1. C13H13AgN4O4S (space group P-1, no. 2): HSE computed VBM–CBM gap 3.86 eV
2. BeHg$_{3}$SeTe$_{3}$ (space group Pmm2): HSE computed VBM–CBM gap 0.57 eV
3. silicon monoselenide (space group Cmc2$_{1}$): r²SCAN computed VBM–CBM gap 0.51 eV
4. In$_{4}$GeS$_{4}$ (space group Pa$\bar{3}$): HSE computed VBM–CBM gap 2.01 eV
5. Ga$_{6}$PAs$_{5}$ (space group C2), +2% uniaxial strain along [100]: MVS computed VBM–CBM gap 1.98 eV
6. ZnLiNaGeSe$_{4}$ (space group Pc): GGA-PBEsol computed VBM–CBM gap 1.72 eV
7. CaYB2S6 (space group R-3): r²SCAN computed VBM–CBM gap 0.00 eV
8. Sn$_{2}$FeBa$_{3}$O$_{9}$ (space group P$\bar{3}$m1), -0.8% uniaxial strain along [11-20]: HSE computed VBM–CBM gap 0.00 eV
9. SnCuLiMgS$_{4}$ (space group I$\bar{4}$): TPSSh (remark: doubtful: the cell isn't fully relaxed) computed VBM–CBM gap 1.86 eV
10. Mn$_{2}$CuGeO$_{6}$ (space group R3): r²SCAN computed VBM–CBM gap 0.00 eV
11. Nb$_{2}$SrBaO$_{6}$ (space group Fm$\bar{3}$m): GGA-PBEsol computed VBM–CBM gap 0.00 eV
12. InScO$_{3}$ (space group P6$_{3}$/mmc): HSE computed VBM–CBM gap 3.93 eV
13. C$_{3}$H$_{10}$N$_{2}$O$_{5}$ (space group Pna2$_{1}$): HSE computed VBM–CBM gap 5.82 eV
14. Np$_{3}$O$_{8}$F$_{2}$ (space group P$\bar{1}$): r²SCAN+rVV10 computed VBM–CBM gap 1.29 eV
15. Cd$_{2}$Pb$_{2}$S$_{3}$Se (space group R$\bar{3}$m), +2.4% shear strain between [1-100] and [0001]: GGA-PBEsol computed VBM–CBM gap 0.47 eV
16. Ba4InReO8 (space group Cmmm): HSE computed VBM–CBM gap 1.44 eV
17. iridium triantimonide (space group Im$\bar{3}$): HSE computed VBM–CBM gap 0.68 eV
18. Zn$_{3}$Hg$_{2}$MgSe$_{6}$ (space group Cm): HSE06@PBE computed VBM–CBM gap 1.26 eV
19. MgMo2O4 (space group Fd-3m): HSE computed VBM–CBM gap 2.62 eV
20. CuAgAs2Se4 (space group Fmm2, #42): r²SCAN+rVV10 computed VBM–CBM gap 0.00 eV
21. sodium bismuth disulfide (space group I4$_{1}$/amd): r²SCAN computed VBM–CBM gap 1.04 eV [experimental value: NaBiS2 (alloy, Fm-3m): band gap = 1.4 eV (nanostructure, optical absorption)]
22. ScBiTl$_{2}$S$_{4}$ (space group P2/m): HSE computed VBM–CBM gap 1.11 eV
23. Al$_{2}$ZnPt$_{2}$ (space group P4/mbm): r²SCAN computed VBM–CBM gap 0.00 eV
24. AuLaO$_{2}$ (space group R$\bar{3}$m), +0.5% biaxial strain in the (0001) plane: DD-r²SCANH computed VBM–CBM gap 4.42 eV
25. SrZr$_{0.75}$Hf$_{0.25}$O$_{3}$ (space group Pnma), random alloy: HSE computed VBM–CBM gap 5.52 eV
26. Pd$_{4}$RuCo$_{3}$Si$_{4}$ (space group I$\bar{4}$2m): r²SCAN computed VBM–CBM gap 0.00 eV
27. SnSi5N8 (space group F-43m): GGA-PBEsol computed VBM–CBM gap 3.32 eV
28. AlMnCrW (space group F$\bar{4}$3m): HSE computed VBM–CBM gap 0.00 eV
29. wolframite-type scandium orthotantalate: an optimally tuned hybrid with spin-orbit coupling computed VBM–CBM gap 6.41 eV
30. NiFe2Se4 (space group C2/m): HSE computed VBM–CBM gap 0.00 eV
31. cadmium carbodiimide (space group R$\bar{3}$m): TASK computed VBM–CBM gap 3.51 eV
32. SnCa$_{3}$Br$_{8}$ (space group R$\bar{3}$m): r²SCAN+rVV10 computed VBM–CBM gap 3.33 eV